## Si3Mo5 (I4/mcm, 32 atoms per cell, diffraction)
Experimental results
volume of the unit cell: 453.5 Å³

## GeFe2O4 (spinel, Fd-3m, Z = 8)
Experimental results
volume of the unit cell: 595 Å³

## Na5Pr(WO4)4 (I41/a, 104 atoms per cell, 300 K, powder XRD)
Experimental results
volume of the unit cell: 1540 Å³

## Ca10AgP7O28 (R3c, hexagonal axes, 276 atoms per cell, 293 K, diffraction)
Experimental results
volume of the unit cell: 3522 Å³

## Be3P2 (α, Ia-3, 80 atoms per cell)
Experimental results
volume of the unit cell: 1046 Å³

## Na5Tb(WO4)4 (I41/a, Z = 4, 300 K, powder XRD)
Experimental results
volume of the unit cell: 1496 Å³

## Rb3Mn2F7 (tetragonal, K3Mn2F7 type, I4/mmm, Z = 2, X-ray powder diffraction)
Experimental results
volume of the unit cell: 396.8 Å³

## PbFe12O19 (M-type hexagonal, P63/mmc, Z = 2)
Experimental results
volume of the unit cell: 694.9 Å³

## CoMnGa2 (Fm-3m, 16 atoms per cell, X-ray diffraction)
Experimental results
volume of the unit cell: 199.8 Å³

## H4CN2O (P-421m, 16 atoms per cell, 12 K, diffraction)
Experimental results
volume of the unit cell: 145.1 Å³

## Na2Cu3H8Se4O16 (P21/c, Z = 2, 296 K, diffraction)
Experimental results
volume of the unit cell: 740.7 Å³

## ThAl2 (P6/mmm, 3 atoms per cell, diffraction)
Experimental results
volume of the unit cell: 69.4 Å³

## Tm2S3 (R-3c, hexagonal axes, 30 atoms per cell, diffraction)
Experimental results
volume of the unit cell: 723.4 Å³

## ErPdTl (Fe2P type, P-62m, Z = 3)
Experimental results
volume of the unit cell: 191.2 Å³

## AgAsMg (AgAsMg type, F-43m, 12 atoms per cell)
Experimental results
volume of the unit cell: 244.1 Å³

## Y2Fe14B (tetragonal, P42/mnm, Z = 4)
Experimental results
volume of the unit cell: 922.2 Å³